DFT results

Crystal, Symmetry, System, Theory, Result, experimental value
cubic lithium sulfide (Li2S), -, -, PBEsol, lowest optical phonon frequency at Γ (imaginary shown as negative) 337.9 cm^-1; average linear CTE at 300 K 21.91 10⁻⁶/K; Grüneisen parameter at 300 K 1.221; heat capacity at 300 K under constant pressure 63.81 J/(mol K); S_298.15 58.95 J/(mol K), standard entropy = 15 cal/(mol K) (298 K)
4H diamond (carbon) (C), -, -, PBEsol, lowest optical phonon frequency at Γ (imaginary shown as negative) 388.2 cm^-1; average linear CTE at 300 K 1.025 10⁻⁶/K; linear thermal expansion coefficient perpendicular to the c axis at 300 K 0.985 10⁻⁶/K; linear expansion coefficient α∥c at 300 K 1.105 10⁻⁶/K; Grüneisen parameter at 300 K 0.745; heat capacity at 300 K under constant pressure 6.323 J/(mol K), "C (diamond, Fd-3m): Grüneisen parameter = 1.1 (298 K, from expansion), heat capacity = 6.13 J/(mol K) (293 K, type IIa); C (graphite, P63/mmc): linear thermal expansion coefficient = 1 10⁻⁶/K (in the basal plane, mean coefficient), linear thermal expansion coefficient = 27 10⁻⁶/K (along c, 273 to 1273 K); C (phase not stated): linear thermal expansion coefficient = 1 10⁻⁶/K"
Ir1 Ru1, "P4/mmm, no. 123", -, PBEsol, lowest optical phonon frequency at Γ (imaginary shown as negative) 158.1 cm^-1; average linear CTE at 300 K 6.439 10⁻⁶/K; linear thermal expansion coefficient perpendicular to the c axis at 300 K 6.201 10⁻⁶/K; linear expansion coefficient α∥c at 300 K 6.915 10⁻⁶/K; Grüneisen parameter at 300 K 2.445; heat capacity at 300 K under constant pressure 49.14 J/(mol K), -
Na, Im-3m, at 8 GPa, LDA, average linear CTE at 300 K 14.41 10⁻⁶/K; Grüneisen parameter at 300 K 0.834; heat capacity at 300 K under constant pressure 24.39 J/(mol K); S_298.15 37.79 J/(mol K), "Na (Im-3m) at ambient pressure: Grüneisen parameter = 1.31, heat capacity = 28.41 J/(mol K) (298 K), standard entropy = 51.3 J/(mol K) (298.15 K, evaluated compilation); Na (bcc, Im-3m) at ambient pressure: linear thermal expansion coefficient = 71 10⁻⁶/K (293 to 373 K)"
YOs4P12, Im-3, -, "PBEsol, quasi-harmonic to first order, at constant pressure, with the electrons' part, if any", Cp at 300 K (PBEsol) 366 J/(mol K), -
rock salt silver bromide (AgBr), "Fm-3m, no. 225", -, PBEsol, average linear CTE at 300 K 27.15 10⁻⁶/K; Grüneisen parameter at 300 K 2.411; heat capacity at 300 K under constant pressure 52.10 J/(mol K); S_298.15 103.18 J/(mol K), "linear thermal expansion coefficient = 34.8 10⁻⁶/K, Grüneisen parameter = 2.1 (from thermal expansion, compressibility and heat capacity), heat capacity = 52.4 J/(mol K) (298.15 K, evaluated compilation), standard entropy = 107.1 J/(mol K) (298.15 K, evaluated compilation)"
Ga2 In1 N3, "P3m1, no. 156", -, PBEsol, lowest optical phonon frequency at Γ (imaginary shown as negative) 83.86 cm^-1; average linear CTE at 300 K 4.097 10⁻⁶/K; linear thermal expansion coefficient perpendicular to the c axis at 300 K 4.598 10⁻⁶/K; linear expansion coefficient α∥c at 300 K 3.096 10⁻⁶/K; Grüneisen parameter at 300 K 0.826; heat capacity at 300 K under constant pressure 111.66 J/(mol K), -
CsCl-type IrAl, -, at 10 GPa, PET-OMAD-S (machine-learned potential), average linear CTE at 300 K 7.067 10⁻⁶/K; Grüneisen parameter at 300 K 2.067; heat capacity at 300 K under constant pressure 44.34 J/(mol K); S_298.15 51.20 J/(mol K), -
H5 Ti4 Zr1, "P42/m, no. 84", element: H, "a learned potential, harmonic, at constant volume, on a structure that the potential relaxed and DFT didn't", harmonic heat capacity at 298 K by a learned potential 124 J/(mol K), -
Cd1 Mg1 S2, "R3m, no. 160", -, PET-OMAD-S (machine-learned potential), lowest optical phonon frequency at Γ (imaginary shown as negative) 57.52 cm^-1; average linear CTE at 300 K 5.005 10⁻⁶/K; Grüneisen parameter at 300 K 0.547; heat capacity at 300 K under constant pressure 90.68 J/(mol K); S_298.15 124.56 J/(mol K), -
Ba1 Cl1 I1, "P4/nmm, no. 129", -, PET-OMAD-S (machine-learned potential), S_298.15 144.69 J/(mol K), -
matlockite-type PbFBr, -, -, PBEsol, lowest optical phonon frequency at Γ (imaginary shown as negative) 42.81 cm^-1; average linear CTE at 300 K 29.59 10⁻⁶/K; Grüneisen parameter at 300 K 2.184; heat capacity at 300 K under constant pressure 76.38 J/(mol K); S_298.15 129.72 J/(mol K), -
V3As4O15, Cm, -, "a learned potential, harmonic, on a structure that the potential relaxed and DFT didn't", "upper-to-lower edge frequency ratio of the lowest phonon band gap (machine-learning potential, 1 if no gap) 1.04; MLIP zero-point energy E_ZPE 81.4 meV atom⁻¹; vibrational entropy at 298 K from a machine-learning potential 378 J/(mol K)", -
TiSi3C4, P3m1, -, PET-OMAD-S (machine-learned potential), S_298.15 86.00 J/(mol K), -
Cd2 S1 Te1, "R3m, no. 160", -, PET-OMAD-S (machine-learned potential), lowest optical phonon frequency at Γ (imaginary shown as negative) 28.50 cm^-1; average linear CTE at 300 K 7.312 10⁻⁶/K; Grüneisen parameter at 300 K 0.766; heat capacity at 300 K under constant pressure 96.00 J/(mol K); S_298.15 169.76 J/(mol K), -
cubic ruthenium ditelluride (RuTe2), -, element: Te, "r2SCAN+rVV10, harmonic, at constant volume", "constant-volume heat capacity at 298 K (r2SCAN, harmonic approximation) 70.5 J/(mol K)", "heat capacity = 72.42 J/(mol K) (powder, 298.15 K, adiabatic calorimetry)"